- YbCuAs2 (P4/nmm, 8 atoms per cell, diffraction): cell volume (measured) 143.8 Å³
- RbAlF4 (TlAlF4-related, P4/mbm, Z = 2): cell volume (measured) 165 Å³
- Al3Ti (DO22, I4/mmm, Z = 2, powder diffraction): cell volume (measured) 127.5 Å³
- BaCdGe (P63/mmc, Z = 2, diffraction): cell volume (measured) 179.9 Å³
- Cu6PbSe2Cl5O8 (C2/m, 88 atoms per cell, 293 K, diffraction): cell volume (measured) 1516 Å³
- Sm3S4 (I-43d, Z = 4, diffraction): cell volume (measured) 614.1 Å³
- Ce4Si2S3O7 (I41/amd, Z = 8, 298 K, diffraction): cell volume (measured) 2068 Å³
- ZrTe (Pnma, Z = 4, 293 K, diffraction): cell volume (measured) 193.6 Å³
- W (Im-3m, 2 atoms per cell, powder, X-ray diffraction standard value): cell volume (measured) 31.7 Å³
- Sm3S4 (I-43d, 28 atoms per cell, stoichiometric sample, smaller lattice constant): cell volume (measured) 618.4 Å³
- CuH6C2O7 (Pcca, 64 atoms per cell, 294 K, diffraction): cell volume (measured) 676.5 Å³
- C7H7BrN2S (P-1, Z = 2, 100 K, diffraction): cell volume (measured) 428.5 Å³
- CaSi2 (C12, R-3m, hexagonal axes, Z = 6): cell volume (measured) 400.1 Å³
- GdVO4 (zircon type, I41/amd, 24 atoms per cell, X-ray diffraction): cell volume (measured) 330.2 Å³
- K (bcc, Im-3m, 2 atoms per cell, 293 K): cell volume (measured) 150.6 Å³
- SrBiBrO2 (Cmcm, Z = 4, diffraction): cell volume (measured) 417.6 Å³
- Y(BH4)3 (β (high-temperature, fcc), Fm-3c, Z = 8): cell volume (measured) 1334 Å³
- Rb2RhF6 (trigonal, P-3m1, Z = 1): cell volume (measured) 144.7 Å³
- LiFeAs (P4/nmm, Z = 2, 100 K, diffraction): cell volume (measured) 89.65 Å³
- KSi18C14O40 (P-6m2, Z = 1, 273 K, diffraction): cell volume (measured) 1147 Å³
- Pt2Ce (Cu2Mg type (C15), Fd-3m, 24 atoms per cell): cell volume (measured) 458.3 Å³
- BaIn2Te4 (Cccm, Z = 4, single crystal, 298 K, single-crystal X-ray diffraction): cell volume (measured) 1041 Å³
- YbCuGe (P63mc, Z = 2, diffraction): cell volume (measured) 108.2 Å³
- CaSO4 (Cmcm, Z = 4, diffraction): cell volume (measured) 305.4 Å³